Simulation summary

- GaRuV$_{2}$ in Immm: DFT (r2SCAN) plasma frequency ω$_{p}$ 3.60 eV, root mean square (RMS) electron velocity on the Fermi surface 2.76 ×10⁵ m/s, interconnect figure of merit ρλ 11.6 ×10⁻¹⁶ Ω m², minimum plasma energy ħω_p 2.19 eV, maximum plasma frequency 4.13 eV, resistivity × MFP along the best axis 8.42 ×10⁻¹⁶ Ω m²
- Sr2Au3Ga4Bi in P-4m2: DFT (r2SCAN) plasma frequency ω$_{p}$ 4.13 eV, root mean square (RMS) electron velocity on the Fermi surface 6.73 ×10⁵ m/s, interconnect figure of merit ρλ 20.3 ×10⁻¹⁶ Ω m², minimum plasma energy ħω_p 2.62 eV, maximum plasma frequency 4.70 eV, resistivity × MFP along the best axis 15.9 ×10⁻¹⁶ Ω m²
- CaBaN in R3m: r2SCAN+rVV10 plasma frequency ω$_{p}$ 2.51 eV, root mean square (RMS) electron velocity on the Fermi surface 4.56 ×10⁵ m/s, interconnect figure of merit ρλ 35.9 ×10⁻¹⁶ Ω m², minimum plasma energy ħω_p 1.04 eV, maximum plasma frequency 2.99 eV, resistivity × MFP along the best axis 25.5 ×10⁻¹⁶ Ω m²
- tetragonal tantalum in P-42$_{1}$m: DFT (r2SCAN) plasma frequency ω$_{p}$ 1.77 eV, root mean square (RMS) electron velocity on the Fermi surface 1.71 ×10⁵ m/s, interconnect figure of merit ρλ 31.1 ×10⁻¹⁶ Ω m², minimum plasma energy ħω_p 1.69 eV, maximum plasma frequency 1.93 eV, resistivity × MFP along the best axis 28.6 ×10⁻¹⁶ Ω m² [observed: Ta (Im-3m): plasma energy 7.2 eV (295 K, Drude fit)]
- IrRhFe$_{14}$ in P4/mmm: DFT (r2SCAN) plasma frequency ω$_{p}$ 5.11 eV, root mean square (RMS) electron velocity on the Fermi surface 4.33 ×10⁵ m/s, interconnect figure of merit ρλ 10.9 ×10⁻¹⁶ Ω m², minimum plasma energy ħω_p 5.07 eV, maximum plasma frequency 5.20 eV, resistivity × MFP along the best axis 10.6 ×10⁻¹⁶ Ω m²
- Mg8Ni4B in Fd-3m: DFT (r2SCAN) plasma frequency ω$_{p}$ 3.31 eV, root mean square (RMS) electron velocity on the Fermi surface 4.86 ×10⁵ m/s, interconnect figure of merit ρλ 22.8 ×10⁻¹⁶ Ω m²
- Bi$_{3}$La$_{6}$SbSe$_{2}$ in C2/m: r2SCAN+rVV10 plasma frequency ω$_{p}$ 3.15 eV, root mean square (RMS) electron velocity on the Fermi surface 5.86 ×10⁵ m/s, interconnect figure of merit ρλ 29.3 ×10⁻¹⁶ Ω m², minimum plasma energy ħω_p 3.04 eV, maximum plasma frequency 3.21 eV, resistivity × MFP along the best axis 28.3 ×10⁻¹⁶ Ω m²
- Ga$_{2}$Zn$_{2}$AgCa in P-3m1: DFT (r2SCAN) plasma frequency ω$_{p}$ 6.06 eV, root mean square (RMS) electron velocity on the Fermi surface 9.20 ×10⁵ m/s, interconnect figure of merit ρλ 12.6 ×10⁻¹⁶ Ω m², minimum plasma energy ħω_p 4.60 eV, maximum plasma frequency 6.67 eV, resistivity × MFP along the best axis 10.6 ×10⁻¹⁶ Ω m²
- Sr2PdPtZn in Imm2: DFT (r2SCAN) plasma frequency ω$_{p}$ 4.58 eV, root mean square (RMS) electron velocity on the Fermi surface 6.51 ×10⁵ m/s, interconnect figure of merit ρλ 15.9 ×10⁻¹⁶ Ω m², minimum plasma energy ħω_p 3.79 eV, maximum plasma frequency 5.28 eV, resistivity × MFP along the best axis 12.6 ×10⁻¹⁶ Ω m²
- Pt$_{4}$YLa in F-43m: DFT (r2SCAN) plasma frequency ω$_{p}$ 2.98 eV, root mean square (RMS) electron velocity on the Fermi surface 5.28 ×10⁵ m/s, interconnect figure of merit ρλ 29.4 ×10⁻¹⁶ Ω m²
- La$_{8}$As$_{4}$PS$_{3}$ in R-3m: r2SCAN+rVV10 plasma frequency ω$_{p}$ 3.91 eV, root mean square (RMS) electron velocity on the Fermi surface 7.03 ×10⁵ m/s, interconnect figure of merit ρλ 23.2 ×10⁻¹⁶ Ω m², minimum plasma energy ħω_p 3.87 eV, maximum plasma frequency 3.97 eV, resistivity × MFP along the best axis 22.9 ×10⁻¹⁶ Ω m²
- HfMnRhPt in I-4m2: DFT (r2SCAN) plasma frequency ω$_{p}$ 5.81 eV, root mean square (RMS) electron velocity on the Fermi surface 6.93 ×10⁵ m/s, interconnect figure of merit ρλ 10.5 ×10⁻¹⁶ Ω m², minimum plasma energy ħω_p 3.10 eV, maximum plasma frequency 6.77 eV, resistivity × MFP along the best axis 7.74 ×10⁻¹⁶ Ω m²